Computed values

Crystal  Space group  System  measured  Method  Remark  Result
Cr2 Ga1 V1 (010) surface  Ama2, orthorhombic  half a layer of Ga termination above VCr  -  DFT-r2SCAN  -  E<sub>vac</sub> − E<sub>F</sub> 4.5 eV
ZrSiSe (001) [P4/nmm]/ZrO<sub>2</sub> (001) [P4<sub>2</sub>/nmc]  -  -  -  r2SCAN+rVV10 with HSE06 band edges  this method failed a lab check: a barrier's change between two metals on one substrate  n-type Schottky barrier height 1.29 eV; p-type Schottky barrier height 4.40 eV
A-type Y<sub>2</sub>O<sub>3</sub>  -  -  Y2O3 (Ia-3): band gap 5.6 eV (approximate)  DFT-r2SCAN  -  calculated energy band gap 4.7 eV
interfacial Co occupying the Ti site in the C54-TiSi<sub>2</sub>(010)/Si(001) contact  -  0.67×10¹⁴ per cm²  -  DFT-r2SCAN  another sort of site lies lower; an idealized interface; this method failed its lab check  electron barrier change due to interface doping, Φ<sub>Bn</sub>(doped) − Φ<sub>Bn</sub>(clean) 0.04 eV
pseudo-hollandite TlCr<sub>5</sub>Se<sub>8</sub>  -  -  -  DFT-r2SCAN  -  hole effective mass m<sub>h</sub>* at 17° to the [10−1] axis 0.74 m₀; m<sub>h</sub>* along b 2.0 m₀; hole effective mass m<sub>h</sub>* at 23° to the [101] axis 5.9 m₀
Mg1 Pb2 S3  Immm, orthorhombic  neutral S<sub>Pb</sub> defect, 30-atom cell  -  DFT-r2SCAN  -  calculated largest energy gap near the Fermi level 1.116 eV; calculated energy separation between the highest filled and lowest empty states 0.000 eV
corundum-type Mg<sub>4</sub>Ta<sub>2</sub>O<sub>9</sub>  -  +0.75% biaxial strain in the (0001) plane  -  MACE-MPA-0 (machine-learned potential)  -  energy relative to the unstrained structure 1.260 meV per atom; average in-plane normal stress (+ tensile, − compressive) 2.383 GPa
Ag1 Al3 Co1 Ir1  I4/mmm, tetragonal  -  -  PBEsol+SOC  -  density of states within about 0.4 eV of the Fermi energy 0.377 states/eV per atom
La3 Ni2 Pt13  P6/mmm, hexagonal  -  -  DFT-r2SCAN  -  principal EFG component V<sub>zz</sub> at the Ni site 1.83 ×10²¹ V/m²; EFG asymmetry parameter η at the Ni site 0.00; magnitude of e²qQ/h at the Ni site 7.17 MHz; highest zero-field quadrupole resonance frequency of the Ni nuclei 3.59 MHz
Ag1 Fe1 P1 Sr1  P4/nmm, tetragonal  -  -  DFT-r2SCAN  -  calculated energy band gap 0.0 eV
H6 Ir1 Na1 Ra1  F-43m, cubic  -  -  r2SCAN shifted to the HSE06 gap + spin-orbit coupling  -  direct optical absorption onset E<sub>onset</sub> at 10 μm⁻¹ 5.41 eV; direct absorption coefficient at 589 nm 0.00 per μm; ideal PCE at 0.5 μm absorber thickness (direct transitions only) 0.0 %
cubic AlAs  -  -  formation enthalpy -27 kcal/mol, or -0.585 eV/atom  DFT-PBE  -  formation energy -0.5 eV atom⁻¹
Ga1 Se1 Zr1  P4/nmm, tetragonal  -  -  HISS  -  calculated energy band gap 0.0 eV
Y3Mg2Ir2PtZn  Amm2  -  -  DFT-r2SCAN  -  CIELAB lightness L* 79; a* 6; b* (CIELAB color) 0.00; chroma (C*<sub>ab</sub>) 6
Ba1 Sr1 Zn2  P4/mmm, tetragonal  neutral Sr<sub>Ba</sub> defect, 32-atom cell, from the pure elements  -  DFT-r2SCAN  -  E<sub>form</sub> 0.0 eV
amorphous B<sub>20</sub>Fe<sub>75</sub>Ni<sub>5</sub> alloy  -  -  -  DFT-r2SCAN  a learned potential made the glass  harmonic phonon specific heat at 100 K 0.231 kJ/(kg K); harmonic phonon specific heat at 150 K 0.333 kJ/(kg K); harmonic phonon specific heat at 200 K 0.394 kJ/(kg K); harmonic phonon specific heat at 250 K 0.432 kJ/(kg K); harmonic phonon specific heat at 300 K 0.457 kJ/(kg K); harmonic phonon specific heat at 400 K 0.486 kJ/(kg K)
TmNi2Al3  P6/mmm  -  -  DFT-r2SCAN  -  first-neighbor distance r(Ni–Al) 2.46 Å; first-neighbor distance r(Tm–Ni) 2.78 Å
cubic Laves phase LuCo2  Fd-3m  -  -  DFT-r2SCAN  -  number of electrons in occupied 5d states per Lu atom 2.4; Lu 5d-band center vs. E<sub>F</sub> (occupied states) -2.60 eV; number of electrons in occupied 4f states per Lu atom 14; Lu 4f-band center vs. E<sub>F</sub> (occupied states) -4.46 eV; number of electrons in occupied 3d states per Co atom 7.8; Co 3d-band center vs. E<sub>F</sub> (occupied states) -2.31 eV
Dy2 O2 Te1  I4/mmm, tetragonal  -  -  DFT-r2SCAN  -  density of states effective mass for electrons 4.0 m₀; effective conduction band density of states (300 K) 2e+20 per cm³; CB1–CB2 separation 1.45 eV; hole effective mass 0.46 m₀; hole DOS effective mass 2.8 m₀; VB effective density of states at 300 K 1.2e+20 per cm³
BaAg2Sb2  P4/nmm  -  -  r2SCAN+rVV10  -  number of electrons in occupied 5p states per Ba atom 6.0; Ba 5p-band center vs. E<sub>F</sub> (occupied states) -13.74 eV; number of electrons in occupied 4d states per Ag atom 9.8; Ag 4d-band center vs. E<sub>F</sub> (occupied states) -4.91 eV; number of electrons in occupied 5s states per Sb atom 1.8; Sb 5s-band center vs. E<sub>F</sub> (occupied states) -9.26 eV
As2 Zn1  I4<sub>1</sub>22, tetragonal  -  As2 Zn1 (monoclinic, P21/c): band gap 1.05 eV (exciton optical spectroscopy), density 4.94 g/cm³  DFT-HSE06  -  calculated minimum vertical gap between the valence and conduction bands 1.49 eV; density 5.50 g cm⁻³; decomposition energy ΔE<sub>d</sub> (compound minus competing phases) 74 meV per atom
YAlTe3  Ama2  -  -  r2SCAN+rVV10  -  m<sub>e</sub>* 0.50 m₀
Au1 Mn5 S8  F-43m, cubic  -  -  DFT-r2SCAN  -  CIELAB lightness L* 64; a* 1; b* (CIELAB color) -3; chroma (C*<sub>ab</sub>) 3
Al4 As4 Cd1 S1  Cm, monoclinic  -  -  DFT-HSE06  -  calculated minimum vertical gap between the valence and conduction bands 2.54 eV; calculated band gap in the presence of spin-orbit coupling 2.34 eV
Ni4InSb12  Im-3  -  -  DFT-r2SCAN  -  reflectance (λ = 450 nm) 61 %; reflectance (λ = 550 nm) 62 %; reflectance (λ = 633 nm) 57 %; reflectance (λ = 650 nm) 57 %
Bi1 Cr1 F8 Na2  Cmmm, orthorhombic  -  -  r2SCAN+U  -  Bader volume averaged over Na sites 8.0 Å^3; Bader volume averaged over Bi sites 18.4 Å^3; Bader volume averaged over Cr sites 7.6 Å^3; Bader volume averaged over F sites 16.2 Å^3
Li2 Se3 Sn2 (20-1) surface  C2/m, monoclinic  -  -  r2SCAN+rVV10  -  surface IP 3.6 eV
Hf<sub>3.75</sub>Y<sub>1.25</sub>Ge<sub>4</sub>  Pnma, orthorhombic  random solid solution  -  DFT-r2SCAN  The cell didn't keep the structure that is given, since it was strained by 7%, so its values are those of a distorted form  V/N 20 Å³ per atom
As2 Ba4 Sb1  I-42d, tetragonal  -  -  r2SCAN+rVV10  -  Im ε<sub>inter</sub> at ħω = 0.5 eV 18; Im ε<sub>inter</sub> at ħω = 0.75 eV 11; Im ε<sub>inter</sub> at ħω = 1 eV 4.1; Im ε<sub>inter</sub> at ħω = 1.25 eV 1.1; Im ε<sub>inter</sub> at ħω = 1.5 eV 0.70; Im ε<sub>inter</sub> at ħω = 2 eV 2.2
Ga1 In1 Sc4 Zn2  R-3m, rhombohedral  -  -  DFT-r2SCAN  -  number of electrons in occupied 3d states per Sc atom 2.0; Sc 3d-band center vs. E<sub>F</sub> (occupied states) -1.67 eV; number of electrons in occupied 3d states per Zn atom 9.9; Zn 3d-band center vs. E<sub>F</sub> (occupied states) -7.39 eV; number of electrons in occupied 5s states per In atom 1.3; In 5s-band center vs. E<sub>F</sub> (occupied states) -6.20 eV
B2 Mn2 Ti1  I4/mmm, tetragonal  -  -  DFT-r2SCAN  -  Im ε<sub>inter</sub> at ħω = 0.5 eV 50; Im ε<sub>inter</sub> at ħω = 0.75 eV 36; Im ε<sub>inter</sub> at ħω = 1 eV 46; Im ε<sub>inter</sub> at ħω = 1.25 eV 33; Im ε<sub>inter</sub> at ħω = 1.5 eV 34; Im ε<sub>inter</sub> at ħω = 2 eV 27
cubic double perovskite Ba<sub>2</sub>MgWO<sub>6</sub>  -  -  -  r2SCAN0  -  magnetic moment 0.0 Bohr magnetons per atom